Computed values

- CoZn3 (space group P6_3/mmc): r²SCAN volume 13 Å³/atom
- orthorhombic In2W3O12: HSE volume 19 Å³/atom; vs lab value: volume 18.38 Å³/atom (diffraction)
- CuNi3O4 (space group Cmmm): r²SCAN+U volume 9 Å³/atom
- AgMg3Se4 (space group Pm-3m): r²SCAN volume 21 Å³/atom